According to HSE06, AlZn₃ in R3̄m (remark: doubtful) has a density of states within about 0.2 eV of the Fermi level of 0.260 states/eV per atom and a mean Fermi velocity of 11.58 10⁵ m/s. According to PBEsol, VPd4Au3 in Fmmm (-3% biaxial strain in the (001) plane) (remark: doubtful) has an energy relative to the unstrained cell of 18.03 meV/atom. At the PET-OMAD-S (machine-learned potential) level, A15 Mo3Al in Pm-3n shows an energy of formation of -0.2 eV/atom. According to r2SCAN, FrY3F10 in Fm-3m has a mean Bader charge (Fr) of 0.95 e, a mean Bader charge (Y) of 2.42 e and a mean Bader charge (F) of -0.82 e. According to TASK, BiMn₂ in P4/nmm (remark: not the ground state) has a density of states within about 0.2 eV of the Fermi level of 0.616 states/eV per atom, a spin polarisation near the Fermi level of -50.76 % and a largest spin moment on one atom of 4.267 μB. At the r2SCAN+rVV10 level, PbCaBr₄ in P2/m shows an electron mass (along b) of 0.41 m_e, an electron mass (along c) of 0.72 m_e and an electron mass (along a) of 9.5 m_e. According to r2SCAN, La8Co4Ag in C2/m has an electrons per atom (filled shells, Ag 4d) of 9.7 and a band centre from the Fermi level (filled shells, Ag 4d) of -5.46 eV. At the r2SCAN+rVV10 level, C9H10N4O2S in P-1 shows a mean electron mass of 9.20 m_e. At the r2SCAN+U+rVV10 level, VHgCsCl₆ in C2 shows an energy of formation of -1.4 eV/atom. At the PET-OMat-S (machine-learned potential) level, HfCuInSeS₂ in P2₁/m shows a bulk modulus of 35 GPa. At the r2SCAN, with independent particles level, HfTi2N in C2/m shows a film's extinction coefficient k at 365 nm of 2.36 and a film's refractive index n at 365 nm of 2.36. At the HSE06 + SOC level, p-type carriers in Ta₂ThO₇ in C2/m shows a highest power factor over relaxation time (300 K) of 11 ×10¹⁰ W/(m K² s), a highest power factor over relaxation time (600 K) of 16 ×10¹⁰ W/(m K² s) and a highest power factor over relaxation time (900 K) of 18 ×10¹⁰ W/(m K² s). At the SOGGA11 level, SrBeSbH in P3m1 shows a lowest optical phonon at the zone centre (negative if imaginary) of 112.1 cm⁻¹, a mean electronic relative permittivity of 8.797, a long-wavelength refractive index (mean over directions) of 2.966 and a birefringence (extraordinary less ordinary index) of -0.364. According to r2SCAN, Bi₂O₂S in I4/mmm has a calculated least direct gap slope with log volume of -0.19 eV and a hydrostatic bulk modulus of 90.8 GPa. At the r2SCAN+U level, Y3WO7 in Cmcm shows a sizes of spin moments (with spin-orbit coupling, W) of 0.43 μB and a net spin moment (with spin-orbit coupling) of 0.97 μB per formula unit. According to r2SCAN, ZnCuNa₂F₆ in P2₁/c has a hole mass (along b) of 2.3 m_e, a hole mass (along a) of 3.1 m_e and a hole mass (normal to the ab plane) of 18 m_e. At the MACE-MPA-0 (machine-learned potential) level, Mn₄TiTaB₂ in Amm2 (m/n superlattice, m = 1, n = 1) shows a shear modulus (Hill average) of 118.0 GPa, a Young's modulus (Hill average) of 300.3 GPa, a highest zone-centre vibration of the computed cell of 540.1 cm⁻¹, a Poisson's ratio (Hill average) of 0.272, a longitudinal speed of sound in a polycrystal of 6.500 km/s and a transverse speed of sound in a polycrystal of 3.638 km/s. According to r2SCAN, CaLa2MgFe in P4/mmm has a resistivity times mean free path along worst axis of 61.3 ×10⁻¹⁶ Ω m². At the r2SCAN+rVV10 level, ZrSiO₄(100) on TiO₂(110) (P4₂/mnm) shows a work of separation of 0.69 J/m², a shortest distance across of 2.10 Å and an interface dipole of -0.56 eV. According to HSE12s, Al₂Cu in Cmcm has a volume of 15 Å³/atom. Measurements on Al2Cu (I4/mcm) find a volume of 14.96 Å³/atom (diffraction). At the HSE06 level, KSeH in R3m shows a calculated least direct gap of 3.79 eV, a calculated band gap with spin-orbit coupling of 3.65 eV and a calculated least direct gap with spin-orbit coupling of 3.65 eV. According to r2SCAN+rVV10 with HSE06 band edges, the Rb₂CaH₄(001)/CaO₂(001) interface has a valence offset (film less substrate) of 0.69 eV. At the r2SCAN level, Sn as a dilute alloying solute in WTa₃ in Immm shows a heat of solution of Sn on W's site of 0.17 eV, a heat of solution of Sn on W's site at saturation of 0.79 eV and a change of volume by one atom of Sn on W's site of 5.0 Å³. According to HSE06 + SOC, the junction between InGaP (In fraction 0.4375) and Ge on GaAs(110) (remark: this method failed a lab check: barrier for electrons) has an electron barrier from the first layer into the second of -0.228 eV. According to r2SCAN, RhCoMo₂ in Pmmm has an interband ε2 (3 eV) of 25 and an interband ε2 (5 eV) of 11. According to HSE06, PdZnLa₂O₆ in P2₁/c (temperature: 300) has a lattice thermal conductivity along c at 300 K by the Boltzmann equation in HSE06 of 4.38 W/(m K). According to r2SCAN, AuPd₅Te in P4/mmm has an interband ε2 (0.5 eV) of 71, an interband ε2 (0.75 eV) of 46, an interband ε2 (1 eV) of 34, an interband ε2 (1.25 eV) of 31, an interband ε2 (1.5 eV) of 25 and an interband ε2 (2 eV) of 19. At the r2SCAN+rVV10 level, C₁₀H₂₂MgN₄O₁₆P₄ in P1̄ shows an energy of formation of -1.0 eV/atom. According to r2SCAN, TmZn2 in Imma has an absorption of a small sphere in water (400 to 700 nm) of 25 μm²/μm³ and an absorption of a small sphere in water (700 to 1350 nm) of 5.1 μm²/μm³. According to r2SCAN+U, K₂Co₃(P₂O₇)₂·2H₂O in P2₁/c has a largest spin moment within a sphere of 2.65 μB, a mean spin splitting in the top 1 eV of filled states of 0.007 eV, a mean spin splitting in the bottom 1 eV of empty states of 0.00 eV and a best other order less best altermagnet of 0.0 meV per magnetic atom. According to SCAN, AgLi₃Pd₂Y₆ in I4mm has a density of states within about 0.4 eV of the Fermi level of 0.788 states/eV per atom. According to r2SCAN+rVV10, amorphous Si₀.₈₂Al₀.₁Ba₀.₀₈O₀.₄₃₁N₀.₉₅₉ (remark: a learned potential made the glass) has a Cahill-Pohl minimum thermal conductivity at 300 K of 1.4 W/(m K), a Cahill-Pohl minimum thermal conductivity at high temperature of 1.8 W/(m K), a longitudinal speed of sound of 8.03 km/s and a transverse speed of sound of 4.63 km/s.